Calculated properties

When Sr3Fe2PdO9 (space group #164) is calculated with r²SCAN+U, the interband imaginary permittivity ε″ at 3 eV is 8.3 and the interband imaginary permittivity ε″ at 5 eV is 3.4.
When Ni5SiSb (space group P4/mmm) is calculated with r²SCAN, the modulus of rigidity is 74.2 GPa, the E-modulus is 197 GPa, the Poisson ratio (ν) is 0.33, the density ρ is 8.52 g/cm^3, the bulk modulus is 189 GPa and the universal elastic anisotropy (AU) is 0.08.
We ran HSE06 with spin-orbit coupling where it matters, averaged at 300 K, over all directions on AgCd2GaSe4 (space group #8) and found that its average effective mass of holes with the HSE06 hybrid functional is 0.53 mₑ.
We ran r²SCAN on NbGa2Al (space group #119) and found that its bulk modulus K is 139 GPa.
When ThNi2B2 (space group #139) is calculated with r²SCAN, the bulk modulus K is 160 GPa.
When C5H7N3S (space group #14) is calculated with r²SCAN + spin-orbit coupling, the SOC-induced valence-band spin splitting is 0.00 meV, the valence-band linear Rashba/Dresselhaus spin-splitting coefficient is 0.00 eV Å, the conduction band spin-splitting energy is 0.00 meV and the CB spin-splitting coefficient α is 0.00 eV Å.
We ran r²SCAN on Ti2CoRhAs2 (space group #6) and found that its hull distance is 17 meV/atom, its crystal binding energy relative to isolated atoms is 5.13 eV atom⁻¹ and its density ρ is 7.24 g/cm^3.
When NH4Ni(HCO2)Cl2 (space group #15) is calculated with r²SCAN+U+rVV10 shifted to the HSE06 gap, the principal refractive index at 589 nm (axis close to the bc-plane normal) is 1.67, the index of refraction along b at a wavelength of 589 nm is 1.67 and the n (λ = 589 nm, E at 6° to c) is 1.81.
We ran B3LYP on CdCl2-type nickel iodide (space group #166) (remark: it relaxed far from the starting structure) and found that its calculated bandgap is 2.59 eV. As measured, it has a band gap of 1.8 eV (single crystal, 100 K, photoconductivity).
When Pd6Au5In (space group Immm) is calculated with r²SCAN, the real dielectric function ε1(633 nm) is -8.5 and the imaginary relative permittivity (2nk) at 633 nm is 18.
When In2Al2P3Bi (space group Amm2) is calculated with r²SCAN, the average electron effective mass is 0.11 mₑ.
We ran r²SCAN on Ca2AuO2Br (space group #166) (under biaxial strain of -4.5% in the (0001) plane, other dimensions fixed) and found that its εs is 7.7.
We ran r²SCAN on half-Heusler ScPdSb (space group #216) (remark: signs depend on the cell's orientation) and found that its ionic part of the EO coefficient r41 is -0.82 pm/V.
When a phosphorus-on-nitrogen substitution in Fe3PtN (space group #166) (site fraction 1/7) is calculated with PBEsol, the density of states N(E) averaged over approximately EF ± 0.4 eV is 0.932 states/eV per atom, the spin polarization around the Fermi energy is -46.04 %, the net magnetic moment of the simulation cell (spin only) is 54.08 Bohr magnetons and the max. atomic spin moment ms is 2.398 Bohr magnetons.
When CuB2S4O16 (space group #2) is calculated with r²SCAN, the average frequency weighted by the Cu partial VDOS is 194 cm-1, the average frequency weighted by the B partial VDOS is 816 cm-1, the average frequency weighted by the S partial VDOS is 688 cm-1 and the average frequency weighted by the O partial VDOS is 552 cm-1.
We ran r²SCAN on La2Zn7Ge (space group P-4m2) and found that its reflectivity at 450 nm is 57 %, its reflectivity at 550 nm is 57 %, its reflectivity at 633 nm is 58 % and its reflectivity at 650 nm is 58 %.
We ran Boltzmann equation in r²SCAN, with Bi's mass set to 72.6 on NaBaBi (space group #189) (temperature: 300, mass of: Bi, mass: 72.6) and found that its coherence fraction κC/(κP + κC) at 300 K from r2SCAN BTE calculations with one element's mass modified is 6.92 %, its Γ_4ph/Γ_total of heat-carrying phonons at 300 K (r2SCAN, BTE, mass of one element changed) is 6.2 %, its phonon mean free path at 50% cumulative lattice thermal conductivity at 300 K (BTE, r2SCAN, one element's mass changed) is 23.3 nm, its lattice thermal conductivity along the a axis at 300 K from the Boltzmann transport equation in r2SCAN with the atomic mass of one element changed is 1.21 W/m·K, its b-axis lattice thermal conductivity at 300 K (BTE, r2SCAN) with the atomic mass of one element changed is 1.21 W/m·K and its κL along c at 300 K (r2SCAN BTE, mass of one atomic species changed) is 1.74 W/m·K.
We ran r²SCAN on Rh2IrTe6 (space group #12) and found that its elastic tensor component C44 is 46.5 GPa, its elastic tensor component C55 is 63.3 GPa, its elastic tensor component C66 is 44.0 GPa, its elastic tensor component C15 is -17.7 GPa, its elastic tensor component C25 is 3.8 GPa and its elastic tensor component C35 is -16.2 GPa.
When Fe3Ni (space group #65) is calculated with r²SCAN, the net spin moment is 2.21 μB per atom.
We ran HSE06 on La2WTe6O18 (space group #158) and found that its calculated bandgap is 3.75 eV.
We ran HISS on Sr2AlGeP(010) (space group #11) (slab thickness = 4.2 Å) and found that its calculated bandgap is 0.83 eV.
When CoIrAs6 (space group C2/m) is calculated with r²SCAN, the avg. Bader charge (Co) is 0.17 e, the avg. Bader charge (Ir) is -0.28 e and the avg. Bader charge (As) is 0.02 e.
When Nb2Co2GaBi (space group #122) is calculated with r²SCAN, the average frequency weighted by the Nb partial VDOS is 188 cm-1, the average frequency weighted by the Co partial VDOS is 232 cm-1, the average frequency weighted by the Ga partial VDOS is 180 cm-1 and the average frequency weighted by the Bi partial VDOS is 125 cm-1.
When Cu2InSn (space group Amm2) is calculated with r²SCAN, the density of states at the Fermi energy including spin-orbit interaction is 0.30 per eV per atom.